Calculated properties

Task: estimate the r²SCAN+U+rVV10 result for rubidium strontium chromium chloride (Rb3SrCr2Cl9) in No. 164.
Answer: formation enthalpy -1.99 eV/atom

Task: estimate the r²SCAN + spin-orbit coupling result for Sr4Sb6O19 in I23.
Answer: SO split-off energy 0.008 eV, SOC-induced valence-band spin splitting 0.00 meV and spin-splitting energy ΔE (CB) 0.00 meV

Q: What does r²SCAN+rVV10 give for P21/m Nb2Se3(10-1) on R-3m NaErS2(0001) (remark: this method failed a lab check: work of separation)?
A: The work of interfacial separation is 0.326 J m-2.

Q: What does HSE06+D3(BJ) give for β-GaS (+0.75% uniaxial strain along [0001])?
A: The calculated band gap is 2.48 eV.
In experiments on unstrained GaS (P63/mmc), the band gap is 2.55 eV (derivative of transmittance and reflectance spectra).

Task: estimate the DFT (r2SCAN) result for PaPd6Cu intermetallic in No. 123.
Answer: formation enthalpy -0.55 eV/atom

Q: What does r²SCAN+D4 give for a (10-13)-oriented surface of AlGeTe3 in No. 162?
A: The surface energy per unit area is 0.21 J m-2.

Q: What does r²SCAN+rVV10 give for indium gallium phosphide (In3GaP4) in No. 215?
A: The calculated band gap is 1.25 eV.
In the lab, In0.75Ga0.25P (P63mc) shows a band gap of 1.6 eV (nanostructure, 10 K, photoluminescence assigned to band-to-band emission).

Q: What does DFT (r2SCAN) give for the (111) surface of MnPt2Cu in P4/mmm (ending in MnPt2Cu over MnPt2Cu)?
A: The isotropic surface stress f (tensile positive) is 2.4 N/m.

Q: What does r²SCAN+rVV10 give for Y2Ag2Te3Se in No. 8?
A: The EFG tensor eigenvalue Vzz for Ag is 4.91 ×10²¹ V/m², the η of the EFG at Ag is 0.27, the EFG tensor eigenvalue Vzz for Se is 9.66 ×10²¹ V/m² and the η of the EFG at Se is 0.56.

Task: estimate the DFT (r2SCAN) result for Y3AsS2 in No. 164.
Answer: modulus of rigidity (G) 56.4 GPa, modulus of elasticity 141 GPa, Poisson's ratio (μ) 0.25, density ρ 5.04 g/cc, B 91.9 GPa and universal elastic anisotropy index 1.0

Task: estimate the r²SCAN+U+rVV10 result for indium chromium fluoride (InCrF4) in No. 12.
Answer: conduction-band effective mass 7.40 m₀

Task: estimate the DFT (r2SCAN) result for praseodymium rhodium germanide (Pr2Rh3Ge) in No. 166.
Answer: formation enthalpy -0.81 eV/atom

Q: What does r²SCAN + spin-orbit coupling give for monoclinic Li2SnO3?
A: The SOC-induced valence-band spin splitting is 0.00 meV, the valence-band spin-splitting coefficient α is 0.00 eV Å, the spin-splitting energy ΔE (CB) is 0.00 meV and the coefficient α of the linear-in-k spin splitting in the conduction band is 0.00 eV Å.

Q: What does DFT (r2SCAN) give for the (101) surface of AgCuIn2S4 in I-4 (ending in S over In, from the bulk band edges)?
A: The CBM depth below vacuum is 5.14 eV.

Q: What does DFT (r2SCAN) give for wurtz-stannite Cu2MgSiS4?
A: The incompressibility is 80 GPa.

Task: estimate the DFT (r2SCAN) result for strontium tungsten oxide (Sr3W2O9) in No. 15.
Answer: hole effective mass at 23° from the a* axis 2.5 m₀, hole mass 23° off the c-axis 5.2 m₀ and effective mass of holes in the b direction 6.2 m₀

Q: What does DFT (PBEsol) give for TaAuCu in P-6m2?
A: The electronic density of states near the Fermi level (within about 0.2 eV) is 0.319 states/eV per atom, the mean magnitude of the group velocity on the Fermi surface is 6.099 10⁵ m/s, the Voigt–Reuss–Hill shear modulus is 81.80 GPa, the polycrystalline Young's modulus (Hill) is 217.0 GPa, the elastic modulus C11 is 347.4 GPa and the elastic modulus C12 is 155.2 GPa.

Q: What does r²SCAN+rVV10 give for SrZnO2(001) (Pnma) deposited on La4Ti3O12(0001) (R-3)?
A: The work of interfacial separation is 1.16 J m-2, the shortest nearest-neighbour distance across the interface is 2.34 angstrom and the potential step due to the interface dipole is 0.954 eV.

Task: estimate the r²SCAN+U result for CaAg2CoF6 in P21/c.
Answer: me* at 9° from the ab-plane normal 0.53 m₀ and effective mass of electrons in the plane perpendicular to that direction 0.51 m₀

Q: What does hybrid DFT (HSE06) give for Ca substituting for Al neighboring a missing Al atom in alpha-Al2O3 in No. 167 (remark: Ca_Al–v_Al(-1) can rearrange into a lower defect; Ca_Al–v_Al can rearrange into a lower defect)?
A: The magnetic moment (q = -1) is 1 μ_B.

Q: What does r²SCAN with HSE06 band edges give for Mg substituting for Al in aluminum vanadium oxide (AlVO4) in No. 82 (remark: further charges may be stable)?
A: The N_unpaired (q = 0) is 1 and the N_unpaired (q = -1) is 0.00.

Task: estimate the DFT (r2SCAN) result for MgPd4Cu intermetallic in No. 12.
Answer: incompressibility 150 GPa

Task: estimate the DFT (r2SCAN) result for gadolinium molybdenum oxide (Gd6MoO12) in No. 148.
Answer: vibrational Helmholtz energy A_vib at 50 K 57 meV per atom, vibrational Helmholtz energy A_vib at 100 K 55 meV per atom, vibrational Helmholtz energy A_vib at 200 K 44 meV per atom, vibrational Helmholtz energy A_vib at 298 K 24 meV per atom, vibrational Helmholtz energy A_vib at 600 K -73 meV per atom and vibrational Helmholtz energy A_vib at 1000 K -259 meV per atom

Q: What does DFT (r2SCAN) give for PrIrIn5 intermetallic in No. 123?
A: The Pr 5d PDOS at EF (states/eV/Pr atom) is 0.37, the Ir 5d PDOS at EF (states/eV/Ir atom) is 0.30, the In 5s PDOS at EF (states/eV/In atom) is 0.045 and the In 5p PDOS at EF (states/eV/In atom) is 0.19.